DFT results

According to r2SCAN+rVV10, orthorhombic RuOBr₂ (space group No. 71) has a C11 of 409 GPa, a C12 of 13.4 GPa, a C13 of 9.4 GPa, a C22 of 109 GPa, a C23 of 27.2 GPa and a C33 of 30.7 GPa. At the r2SCAN+rVV10 with HSE06 band edges level, cubic TiN (100) on orthorhombic OsAs₂ (101) (remark: this method failed a lab check: a barrier's change between two metals on one substrate) shows a barrier height ΦBn of 0.108 eV and a barrier height ΦBp of 1.15 eV. At the r2SCAN with HSE06 band edges level, Mg on Al's site in BaAlNbO5 (space group C2/c) (in the growth that favours it most) (remark: further charges may be stable) shows a defect formation energy at the valence band maximum (q = -1) of 2.86 eV. At the DFT (r2SCAN) level, a nearest-neighbor C_Al–C_Al pair in corundum (Al₂O₃) (remark: C_Al–C_Al(-4) may not be converged) shows a metastable charge-state transition level (3−/4−) referenced to the VBM of 5.19 eV and a metastable charge-state transition level (4−/5−) referenced to the VBM of 6.64 eV. At the DFT (r2SCAN) level, monoclinic Ir₂Bi₅O₁₂ (space group No. 12) shows a ΔEf of -1.1 eV atom⁻¹. At the HSEsol level, monoclinic Zn₁₆Si₁₆CSb₃₁ (space group No. 5) shows a calculated density of 5.25 g/cc and an energy above the lowest-energy combination of other phases of 85 meV/atom. According to r2SCAN+rVV10, a-Te₀.₅₉Ge₀.₂₉As₀.₁₂ (remark: a learned potential made the glass) has a mass density (ρ) of 5.359 g/cc, an elastic modulus of 22.504 GPa, a mean coordination number of 2.717, a bond length averaged over all bonds of 2.643 Å and an E_form of 0.062 eV atom⁻¹. According to r2SCAN+U+rVV10, triclinic FeNaCsBr₄ (space group No. 2) has an energy separation to the next valence band of the same spin of 0.45 eV. At the DFT (r2SCAN) level, triclinic Ta₂TiY₂PbO₁₂ (space group No. 2) shows a bulk elastic modulus of 152 GPa. At the r2SCAN with HSE06 band edges level, the V_N defect in orthorhombic Mg₈B₅N₁₀I (space group No. 74) (Wyckoff 16j, x = 0.14, y = 0.04, z = 0.65) (remark: further charges may be stable) shows a charge-state transition level (1+/0) referenced to the VBM of 2.97 eV and a charge-state transition level (1+/0) under the CBM of 0.96 eV. At the DFT-PBEsol level, monoclinic SnCdCu₂SeTe₃ (space group No. 8) shows a lowest Γ-point phonon frequency excluding acoustic modes (imaginary reported as negative) of 42.23 cm-1. At the r2SCAN+rVV10 level, a-Sn₀.₆Al₀.₄O₁.₈ (remark: a learned potential made the glass; this method failed its lab check; its conductivities tend to be low) shows a κAF(300 K) of 0.893 W m⁻¹ K⁻¹ and a thermal diffusivity D at T = 300 K of 0.356 mm²/s. At the DFT (r2SCAN) level, La2CuIn8 (space group P4/mmm) shows an imaginary dielectric function ε2 (interband only) at 0.5 eV of 107, an imaginary dielectric function ε2 (interband only) at 0.75 eV of 58, an imaginary dielectric function ε2 (interband only) at 1 eV of 39, an imaginary dielectric function ε2 (interband only) at 1.25 eV of 37, an imaginary dielectric function ε2 (interband only) at 1.5 eV of 36 and an imaginary dielectric function ε2 (interband only) at 2 eV of 23. At the DFT (r2SCAN) level, Pd8AgSb2 (space group Immm) shows a mean interband ε″ (800–2500 nm) of 43. At the r2SCAN+D3(BJ) level, orthorhombic Ti₂LaKO₆ (space group No. 44) shows a ΔEf of -3.4 eV atom⁻¹. At the DFT (r2SCAN) level, hexagonal Ga₄Zn₂Ba₃ (space group No. 187) shows a n(Ba 5p) per atom summed over filled states of 6.0, a Ba 5p-band center vs. EF (occupied states) of -13.80 eV, a n(Zn 3d) per atom summed over filled states of 10, a Zn 3d-band center vs. EF (occupied states) of -7.22 eV, a n(Ga 4s) per atom summed over filled states of 1.3 and a Ga 4s-band center vs. EF (occupied states) of -6.13 eV. At the DFT (r2SCAN) level, tetragonal Ni₄SrB₄ (space group No. 86) shows a Sr-site Vzz of 10.6 ×10²¹ V/m², a ηQ(Sr) of 0.00, a magnitude of the Sr quadrupole coupling constant of 78.0 MHz, a highest nuclear quadrupole resonance frequency of strontium of 13.0 MHz, a Ni-site Vzz of 1.69 ×10²¹ V/m² and a ηQ(Ni) of 0.79. At the r2SCAN+rVV10 with HSE06 band edges level, the Hᵢ defect in monoclinic BiYSe₃ (space group No. 11) shows a charge-state transition level (1+/1−) referenced to the VBM of 1.25 eV and a charge-state transition level (1+/1−) under the CBM of 0.67 eV. According to r2SCAN+U+rVV10, Cr2Os2O11 (space group R-3m) has a bulk elastic modulus of 55 GPa. At the r2SCAN+rVV10 level, hexagonal LaGa₂ (101̄1) deposited on tetragonal MgSiAs₂ (100) (remark: this method failed a lab check: work of separation) shows a W_sep of 1.63 J/m^2. According to r2SCAN+D3(BJ)-ATM, the Alᵢ⁰ defect in trigonal Al₂Se₃ (space group No. 156) (Se-rich environment, 45 atoms per supercell) has a defect formation enthalpy ΔHf of 4.7 eV. According to LAK, Cu3Au-type MgPt₃ has a ΔEf of -0.6 eV atom⁻¹. In the lab, it shows a formation enthalpy of -0.4612 eV/atom (powder, 298 K, solution calorimetry in tin). According to DFT (r2SCAN), monoclinic CrPbLi₄O₆ (space group No. 5) has a distance to the convex hull of 88 meV/atom, a cohesive energy (E_coh) of 4.35 eV atom⁻¹, a calculated density of 5.39 g/cc and a SOC-corrected formation energy of -1.863 eV atom⁻¹. At the r2SCAN+U level, rhombohedral NiAsO₂ (space group No. 166) shows a G of 67.9 GPa, a Young's modulus E of 177 GPa, a Poisson's coefficient ν of 0.30, a calculated density of 6.01 g/cc, a bulk modulus (K) of 135 GPa and an elastic anisotropy index Aᵁ of 1.5.